First-principles data

amorphous O-In-Ga-Zn (14.3 at.% In, 14.3 at.% Ga and 14.3 at.% Zn, balance O), Os-for-In substitution (Os_In), mean over sites, Fermi level at the valence band's top, against hcp Os and tetragonal In / DFT-r2SCAN (remark: the same calculation in HSE06 failed its lab check; a learned potential made the glass) / defect formation energy E_f in the +3 charge state: -0.08 eV / defect formation energy E_f in the +2 charge state: 0.23 eV / defect formation energy E_f in the +1 charge state: 1.59 eV / defect formation energy E_f in the 0 charge state: 3.82 eV / defect formation energy E_f in the -1 charge state: 6.50 eV
CuNi9O10 in P-1 / r2SCAN+U / magnetic moment per atom: 0.05 μ_B/atom
SrNi2In in R-3m / DFT-r2SCAN / free-carrier plasma energy without interband screening: 4.88 eV / smallest principal value of unscreened ħω_p: 2.42 eV / lowest plasmon energy: 11.08 eV / plasmonic quality factor −ε_1/ε_2 at 633 nm: 0.14 / solar absorptance at zero transmittance: 43 % / visible light transmission (VLT) through a 10 nm film: 36 %
CsPt3In5Ga in P-3m1 / r2SCAN+rVV10 / heat of formation: -0.49 eV/atom
Cs3LaBi2Se6 in C2/m / r2SCAN+rVV10 / Cs 5p PDOS per atom integrated over occupied states: 6.0 / barycentre of the filled part of the Cs 5p band referenced to the valence band edge E_v: -8.15 eV / La 5d PDOS per atom integrated over occupied states: 1.7 / La 4f PDOS per atom integrated over occupied states: 0.2 / barycentre of the filled part of the La 4f band referenced to the valence band edge E_v: -0.69 eV / Bi 6s PDOS per atom integrated over occupied states: 2.0
C14H19NO3 in Cc / r2SCAN+rVV10 / computed bandgap: 3.33 eV
CrMoIr8 in P4/m / PET-OMat-S (machine-learned potential) / bulk elastic modulus: 320 GPa
Ca3SbP in C2/m / r2SCAN+rVV10 / hole effective mass perpendicular to the bc plane: 0.19 m_0 / effective mass of holes in the c direction: 0.59 m_0 / hole effective mass along b: 0.80 m_0
YMgAuO3 in P63mc / DFT-r2SCAN / computed bandgap: 2.91 eV
HfO2 in Pca21, interstitial Co / r2SCAN with HSE06 band edges / no. of unpaired e⁻ (charge +3): 0.00 / no. of unpaired e⁻ (charge +1): 2 / no. of unpaired e⁻ (charge 0): 1 / no. of unpaired e⁻ (charge -1): 0.00
NASICON-type TlTi2(PO4)3 / DFT-r2SCAN / electron effective mass in the ab plane: 12 m_0 / effective electron mass in the c direction: 8.4 m_0
Re6CoPd in P-6m2 / DFT-r2SCAN / Re 5d contribution to N(E_F) in states per eV per Re atom: 0.41 / Co 3d contribution to N(E_F) in states per eV per Co atom: 0.91 / Pd 4d contribution to N(E_F) in states per eV per Pd atom: 0.14
Tl3Cr2ZrSe6 in C2/m / r2SCAN+rVV10 / bandgap calculated with spin–orbit coupling (SOC): 0.00 eV
rock-salt ZrN in Fm-3m, +4.5% shear strain between [001] and [110] / optPBE-vdW / lowest zone-centre optic mode frequency (negative when imaginary): 470.0 cm⁻¹
ScB in Cmcm / DFT-r2SCAN / density: 3.45 g cm⁻³ / signed distance to the hull of all other phases (positive above): 102 meV atom⁻¹ / cohesive energy per atom: 5.68 eV/atom / D(E_F): 0.51 per eV per atom
CuNb2O6 in I222 / r2SCAN+U / V/N: 11.9 Å³/atom; vs experiment: CuNb2O6 (Pbcn): volume 11.26 Å³/atom (diffraction)
Cs2Bi2Ga2O7 in P-3m1 / DFT-HSE06 / computed smallest direct gap: 4.72 eV / bandgap calculated with spin–orbit coupling (SOC): 4.58 eV / computed direct band gap with SOC: 4.65 eV
Ba2TbWO6 in C2/m / r2SCAN+U (remark: 4f levels left out) / distance to the convex hull: 0.0 meV atom⁻¹ / density: 7.87 g cm⁻³ / net magnetisation without the 4f contribution: 0.00 μB per formula unit
Bi4Ir2O11 in P-1 / DFT-r2SCAN / magnetic moment per atom: 0.00 μ_B/atom
Ti3Se2 in I4/mmm / r2SCAN+rVV10 / shear modulus of elasticity: 44.1 GPa / Young's modulus E: 107 GPa / Poisson's coefficient ν: 0.21 / density: 5.39 g cm⁻³ / bulk modulus of elasticity: 46.7 GPa / elastic anisotropy index Aᵁ: 3.6
SrMg2InSn in I4mm, +1.8% shear strain between [110] and [001] / DFT-PBEsol / lowest zone-centre optic mode frequency (negative when imaginary): 69.51 cm⁻¹
LiTaIrGa in F-43m / r2SCAN50 / computed bandgap: 3.67 eV
Lu3C2 in P-3m1 / optB88-vdW / mean density of states in a window of roughly ±0.2 eV centred on E_F: 0.443 states/eV per atom
Mg6RhCu5 in Cmmm / DFT-r2SCAN / minimum Mg–Cu interatomic distance: 2.67 Å / minimum Mg–Rh interatomic distance: 2.67 Å